Computed values

With DFT-PBEsol, we obtain for cubic ZrC (+1.5% (110) biaxial strain) a density of states within about 0.2 eV of the Fermi level of 0.154 states/eV per atom, a mean Fermi velocity of 5.422 10⁵ m/s, an energy relative to the unstrained cell of 8.959 meV/atom and a mean in-plane stress, positive in tension of 7.338 GPa.
With vdW-DF, we obtain for orthorhombic Mo2RhCu5 in Amm2, orthorhombic a density of states within about 0.4 eV of the Fermi level of 0.848 states/eV per atom.
Calculations on triclinic Sr2AgZnF8 in P-1, triclinic with DFT-r2SCAN yield a field gradient Vzz (Zn) of 14.8 ×10²¹ V/m², a field gradient's asymmetry (Zn) of 0.14, a quadrupole coupling size (Zn) of 43.7 MHz and a highest NQR line (Zn) of 13.0 MHz.
With DFT-r2SCAN, we obtain for tetragonal CrAl in P4/nmm, tetragonal a plasma frequency of 3.03 eV, a rms Fermi velocity of 3.62 ×10⁵ m/s, a resistivity times mean free path of 19.9 ×10⁻¹⁶ Ω m², a lowest plasma frequency of 2.77 eV, a highest plasma frequency of 3.15 eV and a resistivity times mean free path along best axis of 17.0 ×10⁻¹⁶ Ω m².
With DFT-r2SCAN, we obtain for orthorhombic Mg14CrSn in Amm2, orthorhombic a net magnetic moment of 0.0 μB/atom.
Calculations on tetragonal Sr2YCu2CrO8 in P4/mmm, tetragonal with r2SCAN+U yield a mean Bader basin volume (Sr) of 15.8 Å³, a mean Bader basin volume (Y) of 11.8 Å³, a mean Bader basin volume (Cu) of 9.2 Å³, a mean Bader basin volume (Cr) of 6.2 Å³ and a mean Bader basin volume (O) of 11.9 Å³.
With r2SCAN+rVV10, we obtain for monoclinic La6AsP3Se2 in C2/m, monoclinic an absorption of a small sphere in water (400 to 700 nm) of 9.2 μm²/μm³ and an absorption of a small sphere in water (700 to 1350 nm) of 15 μm²/μm³.
Calculations on a native rhodium interstitial (Rh_i) in cubic ZnRh2O4 in Fd-3m, cubic with r2SCAN with HSE06 band edges (remark: further charges may be stable) yield a zero phonon line (electron capture at charge +1) of 1.45 eV, a relaxation energy (electron capture at charge +1) of 0.21 eV, a mean phonon energy (electron capture at charge +1) of 47 meV, a classical barrier to nonradiative capture (electron capture at charge +1) of 1.80 eV, an emission peak if radiative (electron capture at charge +1) of 1.24 eV and an emission width at 300 K (electron capture at charge +1) of 0.28 eV.
With DD-RSH-CAM, we obtain for niobium on the carbon site (Nb_C) in 4H-SiC (Wyck. 2a, frac. coords. 0 0 0.19) a zero phonon line (electron capture at charge +2) of 1.81 eV, an emission peak if radiative (electron capture at charge +2) of 1.67 eV and an emission width at 300 K (electron capture at charge +2) of 0.20 eV.
Calculations on TaMo2 in I4/mmm with DFT-r2SCAN yield a resistivity times mean free path along worst axis of 11.4 ×10⁻¹⁶ Ω m².
Calculations on Ca2CeHfN4 in P2/m with r2SCAN shifted to the HSE06 gap yield a refractive index at long wavelengths of 2.76, an electronic permittivity of 7.63, a refractive index at 589 nm of 3.24, a birefringence at long wavelengths of 0.277, a birefringence at 589 nm of 0.453 and an onset of direct absorption at 1 per μm of 1.89 eV.
With DFT-r2SCAN, we obtain for cubic Y3Sb5O12 in I-43m, cubic (temp. 300 K) a frequency below which heat is carried (50%) of 40 cm-1.
With DFT-r2SCAN, we obtain for tetragonal W5MoCr4 in P4/mmm, tetragonal an absorption of a small sphere in water (400 to 700 nm) of 8.9 μm²/μm³ and an absorption of a small sphere in water (700 to 1350 nm) of 3.5 μm²/μm³.
Calculations on monoclinic Ta5Ti3C4 in Cm, monoclinic with optB88-vdW yield a density of states within about 0.4 eV of the Fermi level of 0.659 states/eV per atom.
With r2SCAN+U, we obtain for trigonal ZnMnF6 in P-31c, trigonal a Curie temperature of 5.4 K, a mean field temperature of 7.1 K, a Curie Weiss temperature of 7.1 K, a magnon bandwidth of 2.0 meV, a spin wave stiffness of 4.7 meV Å² and an exchange stiffness of 0.06 pJ/m. Measurements on ZnMnF6 (LiSbF6 type, R-3) find a Curie-Weiss temperature of 6 K. Measurements on ZnMnF6 (R-3) find a Curie temperature of 9.5 K.
With r2SCAN+rVV10, we obtain for Im-3m Cs(100) on Pm-3m SrTiO3(100) a shortest distance across of 2.90 Å and an interface dipole of -1.91 eV.
With DFT-r2SCAN, we obtain for rhombohedral BeWN2 in R3m, rhombohedral a bulk modulus of 307 GPa.
Calculations on Mg substituting for Pt in PtS in P42/mmc (6.25% Mg) with DFT-HSE06 yield a calculated widest gap near the Fermi level of 1.505 eV and a calculated gap between filled and empty levels of 1.505 eV. In the lab, undoped PtS (tetragonal, B17, P42/mmc) shows an optical gap of 0.8 eV (polycrystal).
Calculations on PbTa3S6 in P63/mcm with DFT-HSE06 yield a calculated band gap with spin-orbit coupling of 0.00 eV. As measured, PbTa3S6 (P63/mcm) has a band gap of 0 eV (a metal, no gap).
With DFT-r2SCAN, we obtain for triclinic Y6CrSi2S14 in P1, triclinic (temp. 300 K) a median free path (heat carriers) of 34 nm, a median speed (heat carriers) of 3.0 km/s and a median lifetime (heat carriers) of 8.6 ps.
With DFT-r2SCAN, we obtain for hexagonal Er(OH)3 in P63/m, hexagonal a bulk modulus of 89 GPa.
With DFT-r2SCAN, we obtain for NbNi9Sb2 in P4/mmm a calculated band gap with spin-orbit coupling of 0.00 eV.
Calculations on the (100) facet of tetragonal MnSnGeO6 in P42nm, tetragonal (outermost layer 2 O, subsurface O) with r2SCAN+U yield an outer atoms move out from slab middle (O) of 0.10 Å.
With DFT-PBEsol, we obtain for rock-salt YTe a volume of 28 Å³/atom. Experimentally, it has a volume of 28.30 Å³/atom (diffraction).